Calculated properties

| formula | symmetry | system | experimental value | functional | result |
|---|---|---|---|---|---|
| cubic Ag4AuY | #216 | - | - | DFT-r2SCAN | orbital-resolved DOS at EF for Y 4d (eV⁻¹ per Y atom) 1.22; orbital-resolved DOS at EF for Ag 4d (eV⁻¹ per Ag atom) 0.085; orbital-resolved DOS at EF for Au 5d (eV⁻¹ per Au atom) 0.028 |
| L12 Pd3Ti | #221 | -3% biaxial strain in the (111) plane | unstrained Pd3Ti (Pm-3m): a = 3.82 Å (diffraction) | DFT-r2SCAN | unit-cell parameter a 3.848 Å; theoretical density 10.72 g cm⁻³; mean nearest-neighbour (NN) spacing 2.674 Å; shortest bond length from Ti to its first coordination sphere 2.674 Å; longest Ti–X distance (X = first-shell neighbor) 2.767 Å; (111) out-of-plane strain 2.070 % |
| orthorhombic HgTeY2(010) surface | #63 | - | - | DFT-r2SCAN | γ_surf 0.3 J/m2 |
| rhombohedral Co2La3 | #167 | - | - | DFT-r2SCAN | interband ε2 at 3 eV 15; interband ε2 at 5 eV 4.0 |